compound; space group; method; bulk modulus [GPa]; expt.
Ti6SiN4; Cmcm; DFT-r2SCAN; 222; -
Y₂Sb; P4/nmm; r²SCAN+rVV10; 66; -
WLu₆O₁₂; R-3; DFT-r2SCAN; 165; -
Ni₃₁Si₁₂; P321; DFT-PBE; 200; -
InTiAg₂; Fm-3m; DFT-r2SCAN; 103; -
Ba7Ta3O15; P1; DFT-r2SCAN; 82; -
BaC₂O₄·2H₂O; P2₁/c; r²SCAN+rVV10; 44; -
CrFe5; C2/m; DFT-r2SCAN; 153; -
CuAg₇; P4/mmm; MACE-MPA-0 (machine-learned potential); 86; -
RuMo₂V₃; P4/mmm; DFT-r2SCAN; 250; -
Co₂Bi₂O₇; Fd-3m; r²SCAN+U; 198; -
Cu₂Pt₃Ba; P6/mmm; DFT-HSE06; 129; -
CoBaSi₂; Pmmn; DFT-r2SCAN; 77; -
W₇Ta; I4/mmm; DFT-HSE06; 315; -
delafossite CrCuO₂; -; rVV10, Reuss's bound, as under hydrostatic pressure; 136; bulk modulus 156.7 GPa (powder, high-pressure X-ray diffraction)
SrY2F8; C2/m; DFT-r2SCAN; 90; -
In₅Zn₂Zr₄; P2/m; DFT-r2SCAN; 98; -
Sn₃Ru₄Sc; I4/mmm; DFT-PBEsol; 196; -
C₉H₁₆N₃O₂P; P2₁; r²SCAN+rVV10; 14; -
Co2Al3; P-3m1; DFT-r2SCAN; 125; -
AlTiIr₂; I4/mmm; DFT-r2SCAN; 251; -
SnCu₂MgSe₄; P-42m; PET-OMat-S (machine-learned potential); 53; -
Pt₅Pd₂Fe; I4/mmm; DFT-r2SCAN; 232; -
Gd5Ir2; C2/c; DFT-r2SCAN; 64; -
Pt₃Sr₄P; Pmm2; DFT-r2SCAN; 51; -
Hg2TaNbH2S4; P-6m2; r²SCAN+rVV10; 48; -
Al₂Pt₃Ni; Cmmm; DFT-r2SCAN; 223; -
Nb2MoIn; P4/mmm; DFT-r2SCAN; 166; -
In₂Cu₂STe₃; C2; MACE-MPA-0 (machine-learned potential); 47; -
CdRb₂P₂O₇; P2₁/c; DFT-r2SCAN; 36; -
SnPbSe₃; Pnma; r²SCAN+rVV10; 53; -
Fe₅W; P4/mmm; DFT-r2SCAN; 194; -